Calculated properties

r2SCAN+rVV10 gives Hg3CdH4 in Immm a L* of 70, an a* of -6, a color parameter b* of -2 and a C*$_{ab}$ of 7.
DFT-r2SCAN gives Ni1 Pt3 Ta6 in Amm2, No. 38 (+1.5% biaxial strain in (100), no Poisson relaxation) a lowest optical phonon frequency at Γ (imaginary shown as negative) of 25.09 cm^-1.
DFT-PBEsol predicts that Ag3Sb in Pmmn (+2.25% biaxial strain in the (010) plane, other dimensions held) has a lowest optical phonon frequency at Γ (imaginary shown as negative) of 45.57 cm^-1.
Boltzmann equation in PET-MAD, on a structure that the potential relaxed and DFT didn't gives Hf2 N4 Th1 in Cmcm, No. 63 (temperature: 300) a MLIP-BTE fraction of phonon thermal conductivity arising from intermode tunneling at 300 K of 5.77 %, a MLIP-BTE ratio of four-phonon to total scattering for heat-conducting modes at T = 300 K of 11.2 %, a mean free path above which phonons carry half of the heat at 300 K (Boltzmann transport, machine-learned potential) of 22.0 nm, an a-axis lattice thermal conductivity at 300 K (BTE, machine-learned potential) of 9.71 W/m-K, a κ$_{L}$ along b at 300 K (BTE, MLIP) of 6.85 W/m-K and a c-axis lattice thermal conductivity at 300 K from the Boltzmann transport equation with a machine-learned potential of 5.91 W/m-K.
r2SCAN+rVV10 with HSE06 band edges gives interstitial H in AgCuZnSnTe4 in I-4 (in the growth that favours it most) a defect formation energy at the valence band maximum (q = +1) of 1.42 eV, a defect formation energy at the valence band maximum (q = 0) of 1.84 eV and a defect formation energy at the valence band maximum (q = -1) of 2.61 eV.
r2SCAN+rVV10 predicts that Ag2 Ca1 S4 Sn1 in I$\bar{4}$2m, No. 121 has a rate of change of the top mode's frequency with pressure of 9.7 cm-1/GPa, a Gruneisen parameter of the highest phonon mode of 1.17, a minimum mode Grüneisen parameter for frequencies at or above 50 cm-1 of -1.0 and a B of 42 GPa.
DFT-HSE06 gives barium titanium selenide in I4/mcm, No. 140 a computed E$_{g}$^dir of 0.553 eV. When BaTiSe3 (P31c) is measured, the band gap is 0.2 eV (lowest absorption edge in polarised infrared transmission).
DFT-PBEsol predicts that C1 Nb1 V2 in Cmcm, No. 63 (remark: without LO-TO splitting) has an ω$_{max}$(Γ) of 574 cm^-1.
r2SCAN+rVV10 gives Na2Ag2ThSe4 in C2/m a formation enthalpy of -1.18 eV per atom.
DFT-r2SCAN gives hexagonal-diamond germanium an average second-order on-site IFC of Ge atoms of 185 N/m.
PET-MAD-S 1.6 (machine-learned potential) gives C1 N1 Nb2 Ta2 in P3m1, No. 156 (-2% equibiaxial strain in (0001)) (remark: without LO-TO splitting) an ω$_{max}$(Γ) of 603 cm^-1.
DFT-HSE06 gives Ni2 Te1 Y2 in P$\bar{6}$m2, No. 187 an incompressibility of 79 GPa.
RPA+ on HSE06's orbitals predicts that interstitial Ge ($\mathrm{Ge_{i}}$) diffusion in diamond-cubic carbon (q=0, unpaired electrons: 2) (remark: If the spin changes on the way, to 0 unpaired electrons, the barrier in r2SCAN could be as low as 7.22 eV, or lower if opposite spins part; If the spin changes on the way, to 0 unpaired electrons, the barrier in HSE06 could be as low as 7.20 eV, or lower if opposite spins part; The program warned of lost_moment) has a 3D migration barrier of 7.93 eV.
DFT-r2SCAN gives CuMgScSe3 in Cmcm (remark: without LO-TO splitting) an ω$_{max}$(Γ) of 286 cm^-1.
DFT-r2SCAN predicts that Y3CuGa3Sn2 in P-62m has an incompressibility of 73 GPa.
DFT-r2SCAN predicts that Cd1 I1 In1 O6 in P$\bar{3}$1c, No. 163 has an E(VB) − E(VB−1) of 0.00 eV.